DFT results

MoTa2O6 (P-31m, trigonal) by r2SCAN+U => V/N 11.9 Å³ per atom
Ni5Ta (P-62m, hexagonal), uniaxial strain ε = -4.5% along [0001] by optB86b-vdW => V/N 11.4 Å³ per atom
Sn4CaTe5 (P4/nmm, tetragonal) by r2SCAN+rVV10 => V/N 31.9 Å³ per atom
Ga4Ba (I4/mmm, tetragonal) by r2SCAN+rVV10 => V/N 22.0 Å³ per atom; vs expt.: volume = 22.48 Å³/atom (diffraction)